r2SCAN predicts that scheelite-type HfSiO4 [#88] has a static permittivity of 14.0. Experiment gives HfSiO4 (I41/amd) a static permittivity of 9.71 (powder, LCR meter at 1 MHz).
PBE predicts that geikielite (MgTiO3) has a volume of 10.5 Å³ per atom. As measured, it has a volume of 10.26 Å³/atom (diffraction).
r2SCAN gives SrPdZn [Pnma] a width of the hyperbolic range of photon energy of 0.00 eV, a chroma C* of 10, a lightness L* of 83, a redness a* of -4, a yellowness b* of 8 and a least plasma energy over polarisations of 3.85 eV.
r²SCAN+U predicts that gamma-Fe2SiO4 [#227] has a density of 4.81 g/cm³ and an energy above competing phases of 17 meV/atom. As measured, Fe2SiO4 (Fd-3m) has a density of 4.85 g/cm³ (spinel).
r2SCAN predicts that Zr2Os [P-3m1] has a volume of 18.9 Å³ per atom.
r2SCAN gives Au2Sn4P3 [R-3m] an energy of formation of -0.04 eV per atom.
r2SCAN predicts that PbLaO2Cl [#63] has a net moment of 0.00 μB per atom.
r2SCAN gives fluorite-type SrCl2 [#225] a lowest optical vibration of 140 cm⁻¹ and a width of negative permittivity between 30 and 330 cm⁻¹ of 88 cm⁻¹.
r²SCAN+rVV10 with independent particles and HSE06's gap, at 589 nm gives CsBr2Cl [#62] a birefringence at 589 nm, if that lies below the direct gap of 0.726 and a refractive index at 589 nm, if that lies below the direct gap of 2.07.
PBEsol gives double perovskite Ba2MgWO6 [#225] (at 2.5 GPa) a lattice constant a of 8.041 Å, a density of 7.395 g/cm³, a mean distance to the nearest neighbour of 2.129 Å, a shortest distance from Ba to its first shell of neighbours of 2.844 Å, a longest distance from Ba to its first shell of neighbours of 2.844 Å and a change in volume of -1.741 %. Measurements on Ba2MgWO6 (Fm-3m) at ambient pressure find a = 8.112 Å (single crystal, 300 K, single-crystal X-ray diffraction).
HSEsol predicts that Ga2S3 [#167] has a theoretical band gap of 1.59 eV. When Ga2S3 (α, monoclinic, Cc) is measured, the optical gap is 3.44 eV.
r²SCAN, for one domain at 0 K gives SrZn2O3 [#36] a size of the longitudinal piezoelectric coefficient d along c of 16.4 pC/N.
PBEsol predicts that B4PN3 [#215] has a mean electron mass of 0.35 electron masses.
PBE gives BaGa2As2 [#166] a density of 5.28 g/cm³, an energy above competing phases of 39 meV/atom, a cohesive energy of 3.24 eV/atom and a states at Fermi level of 0.008 per eV per atom. As measured, BaGa2As2 (phase not stated) has a density of 5.53 g/cm³ (200 K, calculated from X-ray cell).
r²SCAN+rVV10 predicts that TbBiTe3 [Fddd] has an energy of formation of -0.93 eV per atom.
Stillinger-Weber (force field) gives zinc-blende ZnS [F-43m] a volume of 19.7 Å³ per atom. Measurements on it find a volume of 19.09 Å³/atom (diffraction).
PBEsol predicts that HfMoCO [#156] has a lowest optical phonon at the zone centre (negative if imaginary) of 138.8 cm⁻¹, a resistivity from phonons at 300 K (in the basal plane) of 41.81 μΩ cm, a resistivity from phonons at 300 K (along c) of 624.0 μΩ cm, an electron-phonon coupling constant λ of 0.567 and an electrons' mean free path at 300 K of 4.718 nm.
r²SCAN+rVV10 predicts that Rb6Zn2Te7 [#65] has a volume of 40.3 Å³ per atom.
r2SCAN gives KIF6 [#148] a volume of 15.6 Å³ per atom.
PBEsol predicts that Li2BaGeS4 [I-42m] has a net moment of 0.00 μB per atom.
PBE predicts that ZrTiN2 [#187] has a density of states within about 0.2 eV of the Fermi level of 0.293 states/eV per atom.
r²SCAN+U predicts that CsKV2Cl6 [#187] has a volume of 26.8 Å³ per atom.
PBEsol gives PdSe [P63/mmc] a density of states within about 0.2 eV of the Fermi level of 0.471 states/eV per atom, a mean Fermi velocity of 4.705 10⁵ m/s, a Drude plasma energy (mean over directions) of 5.082 eV, a Drude plasma energy (in the basal plane) of 4.445 eV, a Drude plasma energy (along c) of 6.162 eV and a resistivity times mean free path, ρλ (mean over directions) of 12.22 10⁻¹⁶ Ω m².
r2SCAN predicts that YFe6Ga6 [Immm] has a density of 7.57 g/cm³, an energy above competing phases of -4 meV/atom, a cohesive energy of 4.06 eV/atom and a states at Fermi level of 0.42 per eV per atom.